DFT results

We ran LDA on wurtzite ZnO (P63mc) (+2.4% biaxial strain in the (0001) plane) and found that its cell volume per atom is 11.7 Å3/atom. Experiment gives unstrained ZnO (P63mc) a volume of 11.80 Å³/atom (diffraction).